DFT results

According to HSE06, Ti3V2MoB12 (P6/mmm) has a computed band gap of 0.00 eV.

At the r²SCAN+rVV10 level, SiS (Pmna) shows a computed band gap of 1.95 eV.

According to HSE06, CaBaGeS₄ (P2₁/m) has a computed band gap of 3.44 eV.

According to HISS, Ag2CuSbTe4 (I-42m) (remark: doubtful) has a computed band gap of 0.34 eV.

According to HSE06, Cs4UGe8O20 (P21/c) has a computed band gap of 2.40 eV.

At the PBEsol level, AuCu₂La (P4/mmm) shows a computed band gap of 0.00 eV.

At the GW (G0W0@PBE) level, powellite (MoCaO₄) (+2.25% shear, axes [110] and [001]) shows a computed band gap of 5.60 eV. When unstrained MoCaO4 (tetragonal scheelite, I41/a) is measured, the band gap is 3.79 eV (powder, UV-vis diffuse reflectance).

According to r²SCAN0, PdCaH₄ (Immm) has a computed band gap of 2.46 eV.

At the HSE06 level, UGaCsS₄ (P2₁/m) shows a computed band gap of 2.33 eV.

According to HSE06, ZnY₄SeS₂ (P2/m) has a computed band gap of 0.00 eV.

At the HSE06 level, Cd₃MgTeS₃ (Cm) shows a computed band gap of 2.23 eV.

According to HSE06, LaRb₃Sb₂O₆ (P-3m1) has a computed band gap of 4.02 eV.

According to r²SCAN+rVV10, Cd₃TeS₂ (C2) has a computed band gap of 0.95 eV.

At the r²SCAN level, Al₂PtIrSr (P4/nmm) shows a computed band gap of 0.00 eV.

According to HSE06, the (001) surface of LiRuO3 (Pnma) (7.5 Å film) (remark: doubtful) has a computed band gap of 0.54 eV.

According to HSE06+D3, COSe (R3m) has a computed band gap of 5.30 eV.